DFT results

crystal & space group & case & functional & result & measured \\
\hline
trigonal ZrSe$_{2}$ (0001) on a tetragonal SnO$_{2}$ (100) substrate & - & - & r2SCAN+rVV10 & work of separation 0.307 J/m^2; shortest interatomic distance across the interface 3.10 angstrom; interface dipole -0.525 eV & - \\
La$_{4}$P$_{2}$TeS & P2/m & - & r2SCAN+rVV10 & DOS at E$_{F}$ with SOC 0.41 per eV per atom & - \\
Nb2MnIn & P4/mmm & -1.5% biaxial strain in the (001) plane, other dimensions held & revTPSS & density of electronic states g(E) within roughly 0.2 eV on either side of the Fermi level 0.722 states/eV per atom; Fermi velocity averaged over the Fermi surface 3.688 10⁵ m/s & - \\
ScAlCO & P6$_{3}$mc & T = 300 K & DFT (r2SCAN) & lattice thermal conductivity κ$_{L}$ 26 W/(m·K); κ$_{lat}$ without phonon-isotope scattering 26 W/(m·K); lattice thermal conductivity at a grain size of 100 nm 15 W/(m·K); lattice heat diffusivity 10 mm²/s; volumetric heat capacity at constant volume 2.53 MJ/(m³ K); anharmonic phonon linewidth as a percentage of phonon frequency (weighted by heat capacity) 0.93 & - \\
Mn$_{7}$PtN$_{2}$ & P4/mmm & - & DFT (r2SCAN) & heat of formation -0.48 eV per atom & - \\
La3NiGaS7 & P63 & at 300 K & DFT (r2SCAN) & lattice thermal conductivity along the a axis 1.5 W/(m·K); κ$_{ph}$ ∥ b 1.5 W/(m·K); lattice thermal conductivity κ$_{l}$ in the c direction 2.4 W/(m·K) & - \\
TeO$_{2}$ & R3 & - & a learned potential, harmonic, on a structure that the potential relaxed and DFT didn't & frequency of the softest zone-centre optic mode with a machine-learning interatomic potential (negative when imaginary) -71 cm⁻¹; highest zone-centre mode wavenumber from an ML force field neglecting LO/TO splitting 787 cm⁻¹; phonon ω$_{min}$ over cell-doubling q (ML potential, < 0 if imaginary) -74 cm⁻¹; most negative phonon frequency (MLIP, 0 if no imaginary modes) -74 cm⁻¹; highest phonon frequency from a machine-learned interatomic potential 810 cm⁻¹ & TeO2 (P43212): highest zone-centre phonon 786 cm⁻¹ (single crystal, 85 K, Raman scattering) \\
PtTeSe$_{4}$ & - & neutral Se vacancy (next to 1 Pt and 2 Te) in a sheet, 36-atom supercell, elemental reference states & SevenNet-0 (machine-learned potential) & formation enthalpy -0.08 eV & - \\
CoAuO2 & P63/mmc & - & r2SCAN+U & maximum phonon frequency 699 cm⁻¹; zone-center wavenumber ν$_{LO}$ of the highest longitudinal mode 699 cm⁻¹; mean vibrational frequency 386 cm⁻¹; Debye temperature Θ$_{D}$ based on the mean phonon frequency ⟨ω⟩ 740 K; largest phonon DOS gap 38 cm⁻¹; zero-point energy (ZPE) 71.7 meV atom⁻¹ & - \\
Mn$_{4}$Fe$_{2}$Sb$_{3}$ & P$\bar{4}$m2 & - & DFT (r2SCAN) & computed energy gap 0.00 eV & - \\
CuMg$_{14}$CoO$_{16}$ & Pmmm & - & r2SCAN+U & density of states effective mass for electrons 6.6 m_0; conduction-band effective DOS at 300 K 4.2e+20 per cm³; spacing of the two lowest conduction bands in the spin channel of the CBM 2.03 eV; m$_{h}$* 4.7 m_0; valence band DOS mass 5.6 m_0; 300 K effective density of valence-band states N$_{V}$ 3.3e+20 per cm³ & - \\
Sr$_{4}$Ca$_{4}$Co$_{5}$Fe$_{3}$O$_{24}$ & P1 & - & hybrid DFT (HSE06) & computed band gap in one spin channel 1.87 eV & - \\
La$_{2}$Mg$_{3}$Ni$_{2}$Al & Cm & - & DFT (r2SCAN) & La 5d partial density of states at the Fermi level per eV per La atom 0.69; La 4f partial density of states at the Fermi level per eV per La atom 0.070; Ni 3d partial density of states at the Fermi level per eV per Ni atom 0.29; Al 3p partial density of states at the Fermi level per eV per Al atom 0.43 & - \\
GeOF$_{2}$ & P3$_{1}$21 & - & hybrid DFT (HSE06) & computed minimum direct band gap 6.35 eV; density ρ 3.23 g/cm³; energy above the convex hull of competing phases 2 meV atom⁻¹ & - \\
LaPd$_{2}$Cu & Pnma & - & DFT (r2SCAN) & average La Bader charge 1.53 e; average Pd Bader charge -0.71 e; average Cu Bader charge -0.11 e & - \\
C$_{30}$H$_{30}$CoF$_{6}$N$_{6}$O$_{2}$ & P$\bar{1}$ & - & r2SCAN+rVV10 & VBM offset between the two spin channels 0.33 eV; opposite-spin conduction band edge above the CBM 0.53 eV & - \\